Task: estimate the DFT (PBEsol) result for Co2Al3 in P-3m1.
Answer: incompressibility 150 GPa

Q: What does PET-MAD-S 1.6+D3(BJ) (machine-learned potential) give for GeHfO3 in R3m?
A: The incompressibility is 137 GPa.

Task: estimate the r²SCAN+rVV10 result for AlNaSiO4 in Pca2_1.
Answer: incompressibility 62 GPa
Measurements on AlNaSiO4 (calcium ferrite type, Pnma) find a bulk modulus of 185 GPa (third-order Birch-Murnaghan fit, K0 and K0' both refined, X-ray diffraction).

Q: What does PET-MAD-S 1.6 (machine-learned potential) give for LaPt4Pd in F-43m?
A: The incompressibility is 166 GPa.

Q: What does SevenNet-l3i5 (machine-learned potential) give for Ni2AgIn in P4/mmm?
A: The incompressibility is 123 GPa.

Q: What does r2SCAN meta-GGA give for Zn3Au3Ag2 in Immm?
A: The incompressibility is 126 GPa.

Task: estimate the r2SCAN meta-GGA result for ZrSc5N4 in C2/m.
Answer: incompressibility 150 GPa

Task: estimate the DFT (PBEsol) result for AgY2C in R-3m.
Answer: incompressibility 79 GPa

Task: estimate the r2SCAN meta-GGA result for ScPd5As in P4/mmm.
Answer: incompressibility 160 GPa

Task: estimate the r²SCAN+rVV10 result for BiTlSe2 in P6_3/mmc.
Answer: incompressibility 43 GPa
Measurements on BiTlSe2 (R-3m) find a bulk modulus of 35.1 GPa (powder, equation of state under pressure).

Task: estimate the MS2 result for matlockite-type SrClF in P4/nmm.
Answer: incompressibility 55 GPa
Experimentally, it has a bulk modulus of 61 GPa.

Q: What does r²SCAN+U give for MoZrScO6 in P4_2nm?
A: The incompressibility is 211 GPa.

Q: What does r2SCAN meta-GGA give for RuK3O3 in Cmcm?
A: The incompressibility is 35 GPa.

Q: What does HSE06 hybrid DFT give for Al5Cu in Pmmm?
A: The incompressibility is 90 GPa.

Q: What does r2SCAN meta-GGA give for AlY3O in Cmcm?
A: The incompressibility is 81 GPa.

Task: estimate the r2SCAN meta-GGA result for Ag3LaCa2 in P4/mmm.
Answer: incompressibility 43 GPa